Computed values

With r2SCAN, we obtain for NaHgPO4 [Cmcm] (at 300 K) a lattice contribution to the b-axis thermal conductivity of 1.2 W m-1 K-1.
Calculations on Ba3Pd2Sn2 [Pbcm] with r2SCAN yield a Fermi-level density of states of 0.41 per eV per atom.
Calculations on Cs2NiU3O12 [R-3m] with r2SCAN+U yield an energy separation between the two highest valence bands of 0.18 eV.
With HSE06, we obtain for Zn3PdAg [C2/c] a lowest ω_opt(Γ) (< 0 if imaginary) of 47.59 1/cm.
Calculations on KTaAs2 [I-42d] with PBEsol yield a lowest ω_opt(Γ) (< 0 if imaginary) of 15.68 1/cm.
With r2SCAN+rVV10, we obtain for P41212 SiO2(100) on P63/mmc WSe2(0001), fit 2 a closest atomic contact across the interface of 2.60 angstrom.
With r2SCAN+U, we obtain for AgCoF3 [R-3c] a calculated Eg^dir of 2.11 eV.
With a Pourbaix diagram (r2SCAN, with tabulated energies of ions and oxides), we obtain for SrB2C2 [P4/mbm] (pH: 0) a Gibbs free energy relative to the stable Pourbaix phases at 0.3 V and pH 0 of 2.82 eV atom⁻¹, a mole fraction of constituent elements other than O and H leached or evolved as gas at 0.3 V, pH 0 of 100 % and a Pilling–Bedworth ratio for the O-containing solids formed at pH 0 and 0.3 V of 0.0.
Calculations on the (021) surface of MgPd2PtO6 [Cmmm] (ending in 2 O over O) with r2SCAN yield a directionally averaged tensile surface stress of 1.9 N/m.
With HSEsol, we obtain for Zn4TeSe3 [P-43m] a ΔEf of -0.77 eV atom⁻¹.
Calculations on TiTaMoO6 [P-31c] with r2SCAN+U yield a ΔE_hull of 42 meV per atom, a crystallographic density Dx of 6.81 g cm⁻³ and a ΔHf (incl. SOC) of -2.874 eV atom⁻¹.
Calculations on SrCaSi4 [P-3m1] with r2SCAN yield a volume-normalised absorption cross-section of a small spherical particle in water over 400–700 nm of 9.3 μm²/μm³ and a volume-normalised absorption cross-section of a small spherical particle in water over 700–1350 nm of 3.0 μm²/μm³.